MgGeO3 (Pbca, orthorhombic) by r2SCAN meta-GGA → ω_max(Γ) without LO-TO splitting 920 cm^-1, strongest IR line intensity at 770–1250 cm⁻¹ normalized to the sum over the entire spectrum 5 %, maximum IR mode intensity (770–1250 cm⁻¹) 141 km/mol per formula unit, volume-normalized sum of IR mode intensities from 770 to 1250 cm⁻¹ 5.90 km/mol per Å³, frequency of the strongest IR mode between 770 and 1250 cm⁻¹ 860 cm^-1; vs experiment: highest zone-centre phonon 903 cm⁻¹ (powder, micro-Raman spectroscopy)